DFT results

Within DFT (r2SCAN), Y2Ag2Au intermetallic (I4/mmm) is found to have an E_hull of 35 meV per atom, an atomisation energy per atom of 4.02 eV atom⁻¹, a DOS at the Fermi level of 0.54 per eV per atom, a band value of the electronic specific heat coefficient of 6.35 mJ/(mol K²), a ρ of 8.93 g/cc and a formation energy per atom including spin-orbit coupling of -0.548 eV atom⁻¹.
Within r2SCAN+U, MnRhTeO6 (P-31c) is found to have an E_hull of 33 meV per atom, a DOS at the Fermi level of 0.34 per eV per atom, a band value of the electronic specific heat coefficient of 7.20 mJ/(mol K²), a ρ of 6.21 g/cc and a formation energy per atom including spin-orbit coupling of -1.337 eV atom⁻¹.
Within DFT (r2SCAN), the barium bismuth cadmium oxide Ba3Bi2CdO9 (P-3m1) is found to have an E_hull of 5 meV per atom, an atomisation energy per atom of 4.43 eV atom⁻¹, a DOS at the Fermi level of 0.09 per eV per atom, a band value of the electronic specific heat coefficient of 3.1 mJ/(mol K²), a ρ of 7.67 g/cc and a formation energy per atom including spin-orbit coupling of -1.880 eV atom⁻¹.
Within DFT (r2SCAN), PdAu5Bi4 intermetallic (I4) is found to have an E_hull of 47 meV per atom, an atomisation energy per atom of 3.06 eV atom⁻¹, a DOS at the Fermi level of 0.43 per eV per atom, a band value of the electronic specific heat coefficient of 10.1 mJ/(mol K²), a ρ of 13.97 g/cc and a formation energy per atom including spin-orbit coupling of 0.020 eV atom⁻¹.
Zr5Mn4Rh intermetallic (P4/mmm) was studied in DFT (r2SCAN), where its E_hull equals 106 meV per atom, its atomisation energy per atom equals 4.85 eV atom⁻¹, its DOS at the Fermi level equals 0.92 per eV per atom, its band value of the electronic specific heat coefficient equals 21.6 mJ/(mol K²) and its ρ equals 6.93 g/cc.
CaY2Zn intermetallic (P4mm) was studied in DFT (r2SCAN), where its E_hull equals 88 meV per atom, its atomisation energy per atom equals 3.07 eV atom⁻¹, its DOS at the Fermi level equals 0.80 per eV per atom, its band value of the electronic specific heat coefficient equals 7.52 mJ/(mol K²) and its ρ equals 3.95 g/cc.
CrMnFeGa intermetallic (F-43m) was studied in DFT (r2SCAN), where its E_hull equals 98 meV per atom, its atomisation energy per atom equals 3.59 eV atom⁻¹, its DOS at the Fermi level equals 0.62 per eV per atom, its band value of the electronic specific heat coefficient equals 5.88 mJ/(mol K²) and its ρ equals 7.54 g/cc.
LaMgAl intermetallic (P6_3mc) was studied in DFT (r2SCAN), where its E_hull equals 48 meV per atom, its atomisation energy per atom equals 3.38 eV atom⁻¹, its DOS at the Fermi level equals 0.19 per eV per atom, its band value of the electronic specific heat coefficient equals 1.35 mJ/(mol K²) and its ρ equals 3.87 g/cc.
La2Ag3Au intermetallic (Pmm2) was studied in DFT (r2SCAN), where its E_hull equals 26 meV per atom, its atomisation energy per atom equals 3.77 eV atom⁻¹, its DOS at the Fermi level equals 0.76 per eV per atom, its band value of the electronic specific heat coefficient equals 10.68 mJ/(mol K²), its ρ equals 8.97 g/cc and its formation energy per atom including spin-orbit coupling equals -0.467 eV atom⁻¹.
Within DFT (r2SCAN), BaRhZn2 intermetallic (R-3m) is found to have an E_hull of 23 meV per atom, an atomisation energy per atom of 2.98 eV atom⁻¹, a DOS at the Fermi level of 0.47 per eV per atom, a band value of the electronic specific heat coefficient of 4.44 mJ/(mol K²) and a ρ of 6.56 g/cc.
Within DFT (r2SCAN), La6Cu5Al intermetallic (Cmmm) is found to have an E_hull of 61 meV per atom, an atomisation energy per atom of 4.04 eV atom⁻¹, a DOS at the Fermi level of 0.74 per eV per atom, a band value of the electronic specific heat coefficient of 21.0 mJ/(mol K²) and a ρ of 6.60 g/cc.
V4GaSn intermetallic (P4/mmm) was studied in DFT (r2SCAN), where its E_hull equals 34 meV per atom, its atomisation energy per atom equals 4.32 eV atom⁻¹, its DOS at the Fermi level equals 0.81 per eV per atom, its band value of the electronic specific heat coefficient equals 11.46 mJ/(mol K²), its ρ equals 7.13 g/cc and its formation energy per atom including spin-orbit coupling equals -0.194 eV atom⁻¹.
Within DFT (r2SCAN), the cerium iron silicide CeFeSi2 (P-1) is found to have an E_hull of 0.0 meV per atom, an atomisation energy per atom of 5.09 eV atom⁻¹, a DOS at the Fermi level of 0.67 per eV per atom, a band value of the electronic specific heat coefficient of 6.32 mJ/(mol K²) and a ρ of 6.12 g/cc.
the silver copper indium sulfide Ag2CuInS4 (I-4) was studied in DFT (r2SCAN), where its E_hull equals 78 meV per atom, its atomisation energy per atom equals 3.29 eV atom⁻¹, its DOS at the Fermi level equals 0.82 per eV per atom, its band value of the electronic specific heat coefficient equals 15.52 mJ/(mol K²) and its ρ equals 4.93 g/cc.
Within DFT (r2SCAN), Y2W2C3 (C2/m) is found to have an E_hull of 0.0 meV per atom, an atomisation energy per atom of 7.14 eV atom⁻¹, a DOS at the Fermi level of 0.21 per eV per atom, a band value of the electronic specific heat coefficient of 3.43 mJ/(mol K²), a ρ of 9.34 g/cc and a formation energy per atom including spin-orbit coupling of -0.417 eV atom⁻¹.
Within DFT (r2SCAN), PdCu2Zn2 intermetallic (Immm) is found to have an E_hull of 88 meV per atom, an atomisation energy per atom of 3.17 eV atom⁻¹, a DOS at the Fermi level of 0.34 per eV per atom, a band value of the electronic specific heat coefficient of 4.05 mJ/(mol K²) and a ρ of 9.30 g/cc.
Y8Se3S4 (C2/m) was studied in DFT (r2SCAN), where its E_hull equals 27 meV per atom, its atomisation energy per atom equals 5.49 eV atom⁻¹, its DOS at the Fermi level equals 0.41 per eV per atom, its band value of the electronic specific heat coefficient equals 14.7 mJ/(mol K²) and its ρ equals 5.07 g/cc.
NiPt4Ga intermetallic (Cmmm) was studied in DFT (r2SCAN), where its E_hull equals 1 meV per atom, its atomisation energy per atom equals 5.40 eV atom⁻¹, its DOS at the Fermi level equals 0.57 per eV per atom, its band value of the electronic specific heat coefficient equals 8.04 mJ/(mol K²), its ρ equals 17.63 g/cc and its formation energy per atom including spin-orbit coupling equals -0.336 eV atom⁻¹.
Within DFT (r2SCAN), Nb2O6Sb (C2/c) is found to have an E_hull of 71 meV per atom, an atomisation energy per atom of 6.06 eV atom⁻¹, a DOS at the Fermi level of 0.13 per eV per atom, a band value of the electronic specific heat coefficient of 2.88 mJ/(mol K²), a ρ of 5.76 g/cc and a formation energy per atom including spin-orbit coupling of -2.447 eV atom⁻¹.
Within DFT (r2SCAN), Sc3TiP4 (Cmmm) is found to have an E_hull of 32 meV per atom, an atomisation energy per atom of 5.35 eV atom⁻¹, a DOS at the Fermi level of 0.27 per eV per atom, a band value of the electronic specific heat coefficient of 5.04 mJ/(mol K²) and a ρ of 3.57 g/cc.
Within DFT (r2SCAN), Zr3Ir (I-42m) is found to have an E_hull of 1 meV per atom, an atomisation energy per atom of 6.62 eV atom⁻¹, a DOS at the Fermi level of 1.00 per eV per atom, a band value of the electronic specific heat coefficient of 9.44 mJ/(mol K²), a ρ of 9.30 g/cc and a formation energy per atom including spin-orbit coupling of -0.577 eV atom⁻¹. In experiments on Zr3Ir (I-42m), the Sommerfeld coefficient is 17.88 mJ/(mol K²) (from the heat capacity, on a polycrystal).
GdZn3 intermetallic (Cmcm) was studied in DFT (r2SCAN), where its E_hull equals 0.0 meV per atom, its atomisation energy per atom equals 2.48 eV atom⁻¹, its DOS at the Fermi level equals 0.51 per eV per atom, its band value of the electronic specific heat coefficient equals 4.84 mJ/(mol K²) and its ρ equals 8.01 g/cc.
Sr2Pt4Ge3As (P-4m2) was studied in DFT (r2SCAN), where its E_hull equals 26 meV per atom, its atomisation energy per atom equals 4.93 eV atom⁻¹, its DOS at the Fermi level equals 0.42 per eV per atom, its band value of the electronic specific heat coefficient equals 10.0 mJ/(mol K²), its ρ equals 10.46 g/cc and its formation energy per atom including spin-orbit coupling equals -0.828 eV atom⁻¹.
V4CrIr intermetallic (Cmmm) was studied in DFT (r2SCAN), where its E_hull equals 52 meV per atom, its atomisation energy per atom equals 5.22 eV atom⁻¹, its DOS at the Fermi level equals 0.51 per eV per atom, its band value of the electronic specific heat coefficient equals 7.20 mJ/(mol K²), its ρ equals 9.51 g/cc and its formation energy per atom including spin-orbit coupling equals -0.338 eV atom⁻¹.
La5Mg2Ru3 intermetallic (I2_13) was studied in DFT (r2SCAN), where its E_hull equals 0.0 meV per atom, its atomisation energy per atom equals 4.48 eV atom⁻¹, its DOS at the Fermi level equals 0.41 per eV per atom, its band value of the electronic specific heat coefficient equals 9.6 mJ/(mol K²) and its ρ equals 6.81 g/cc.
La2MgPt3Ge4 (P-4m2) was studied in DFT (r2SCAN), where its E_hull equals 13 meV per atom, its atomisation energy per atom equals 5.19 eV atom⁻¹, its DOS at the Fermi level equals 0.39 per eV per atom, its band value of the electronic specific heat coefficient equals 9.1 mJ/(mol K²), its ρ equals 9.81 g/cc and its formation energy per atom including spin-orbit coupling equals -0.969 eV atom⁻¹.
Within DFT (r2SCAN), the lanthanum nickel silicide La2Ni9Si (Cmmm) is found to have an E_hull of 2 meV per atom, an atomisation energy per atom of 4.90 eV atom⁻¹, a DOS at the Fermi level of 0.69 per eV per atom, a band value of the electronic specific heat coefficient of 19.4 mJ/(mol K²) and a ρ of 8.24 g/cc.
Zr2RhPd5 (Pbam) was studied in DFT (r2SCAN), where its E_hull equals 0.0 meV per atom, its atomisation energy per atom equals 5.50 eV atom⁻¹, its DOS at the Fermi level equals 0.35 per eV per atom, its band value of the electronic specific heat coefficient equals 6.56 mJ/(mol K²) and its ρ equals 10.71 g/cc.
Within DFT (r2SCAN), the lanthanum scandium germanide LaScGe (I4/mmm) is found to have an E_hull of 0.0 meV per atom, a DOS at the Fermi level of 0.51 per eV per atom, a band value of the electronic specific heat coefficient of 3.57 mJ/(mol K²) and a ρ of 5.45 g/cc.
Within DFT (r2SCAN), TiRh4Al5 intermetallic (P4/mmm) is found to have an E_hull of 26 meV per atom, an atomisation energy per atom of 5.45 eV atom⁻¹, a DOS at the Fermi level of 0.25 per eV per atom, a band value of the electronic specific heat coefficient of 5.8 mJ/(mol K²) and a ρ of 7.15 g/cc.
Within DFT (r2SCAN), CoRh3 intermetallic (P6_3/mmc) is found to have an E_hull of 16 meV per atom, an atomisation energy per atom of 5.26 eV atom⁻¹, a DOS at the Fermi level of 0.78 per eV per atom, a band value of the electronic specific heat coefficient of 7.32 mJ/(mol K²) and a ρ of 11.54 g/cc.
YGa6Al (P4/mmm) was studied in DFT (r2SCAN), where its E_hull equals 129 meV per atom, its atomisation energy per atom equals 3.27 eV atom⁻¹, its DOS at the Fermi level equals 0.36 per eV per atom, its band value of the electronic specific heat coefficient equals 6.88 mJ/(mol K²) and its ρ equals 6.04 g/cc.